Calculated properties

chromium rhodium telluride (CrRh2Te4) (C2/m), (110)-oriented surface, 11.3 Å slab / HISS / largest spin moment on one atom: 3.751 μB
cesium vanadium trichloride (CsVCl3) (P6_3/mmc), +1.5% (0001) biaxial strain / r²SCAN (remark: doubtful: the run may have ended in a false, metastable or unconverged electronic or spin state) / largest spin moment on one atom: 2.003 μB / energy relative to the unstrained cell: 1.012 meV/atom / mean in-plane stress, positive in tension: 0.535 GPa [measured: unstrained CsVCl3 (CsNiCl3 type, P63/mmc): ordered moment 1.9 μB (single crystal, for V, extrapolated to 0 K)]
(100)-oriented NpOSe surface (P4/nmm), 9.5 Å slab / PBEsol+U (remark: doubtful: the result may have an error that comes from the set-up or the analysis) / largest spin moment on one atom: 2.793 μB
beta-manganese pyrovanadate (C2/m), -2.4% biaxial strain parallel to (001), zero out-of-plane strain / HSE06 / largest spin moment on one atom: 4.313 μB / energy relative to the unstrained cell: 9.397 meV/atom / mean in-plane stress, positive in tension: -5.181 GPa [measured: unstrained Mn2V2O7 (alpha, triclinic, P-1): ordered moment 5.19 μB (single crystal, for Mn, 4 K, single-crystal neutron diffraction refinement)]
magnesium iron oxide (MgFeO2) (I4_1/amd) / r²SCAN / largest spin moment on one atom: 3.582 μB
EuPtGe3 (I4mm) / optPBE-vdW / largest spin moment on one atom: 6.526 μB
C6H14Cl4CoSb2 (P2_1/c) / HSE06+D3 / largest spin moment on one atom: 2.648 μB
lead manganese tungstate (Pb2MnWO6) (P2_1/c) / HSE06 (remark: not the ground state) / largest spin moment on one atom: 4.438 μB
yttrium uranium oxide (YUO4) (P4/mmm) / r²SCAN / largest spin moment on one atom: 0.960 μB
cesium ruthenium oxide (Cs4RuO4), slab model of the (010) surface, slab thickness of about 13 Å, indexed in the ordered cell, O atoms nearest the surface replaced with S / HSE06 (remark: doubtful: the cells may differ in a second way, such as a distortion that only some of them made, so their differences needn't come from the stated change) / largest spin moment on one atom: 1.162 μB
Ag2FeSnS4 (Fmm2), +2% biaxial strain in the (001) plane / r²SCAN / largest spin moment on one atom: 3.311 μB
tungsten vanadium telluride (WVTe4) (Amm2) / r2SCAN+rVV10 / largest spin moment on one atom: 1.249 μB
MoPO4 (Cmcm) / r2SCAN+rVV10 (remark: not the ground state) / largest spin moment on one atom: 1.982 μB
europium iron hydride (Eu2FeH6) (Fm-3m), +0.5% (001) biaxial strain / HSE06 / largest spin moment on one atom: 6.881 μB / energy relative to the unstrained cell: 0.231 meV/atom / mean in-plane stress, positive in tension: 0.685 GPa
C6H18Cr2N12 (R-3), external pressure of 4 GPa / r²SCAN / largest spin moment on one atom: 2.667 μB
chromium sulfide chloride (CrSCl), nanosheet, bilayer, 0° twist, Cl atop Cl / LDA (VWN) / largest spin moment on one atom: 2.796 μB